Calculated properties

Compound, Space group, measured, Method, r2SCAN-calculated gap in the absence of spin-orbit effects [eV]
lead chloride fluoride, Pnma, "PbClF (P4/nmm): band gap 5.2 eV (single crystal, reflection spectroscopy)", r²SCAN, 4.18
CsPt(HF2)F4, C2, -, r²SCAN, 2.80
Sr5ZrTi4O15, Cmmm, "SrTi0.8Zr0.2O3 (alloy, Pm-3m): band gap 3.19 eV (nanostructure, UV-visible absorption onset)", r²SCAN, 2.41
strontium orthoplumbate, Pbam, "optical gap 1.75 eV (roughly, at room temperature, by diffuse reflectance, on a powder)", r²SCAN, 1.87
Sb(SH)S, Pnma, -, r²SCAN, 2.01
Na2(NH3)3BC3N3, Cmc21, -, r²SCAN, 2.60
SbNS, P21/c, -, r²SCAN, 1.52
mixed-valence perovskite CsAuI3, -, "optical gap 1.31 eV (distorted perovskite, optical reflectivity)", r²SCAN, 0.54
Ga4SiO8, C2/m, -, r²SCAN, 3.41
K3TaPo4, I-43m, -, r²SCAN, 1.20
langasite-type calcium tantalum gallium silicate, -, -, r²SCAN, 4.76
Na3InV2O8, C2/m, -, r²SCAN, 3.72
Li2CaGeSe4, I-42m, -, r²SCAN, 1.57
LiBiOS, Pca21, -, r²SCAN, 1.18
Na2WTe4O12, C2/c, -, r²SCAN, 3.41
Y3NCl6, P-1, -, r²SCAN, 4.15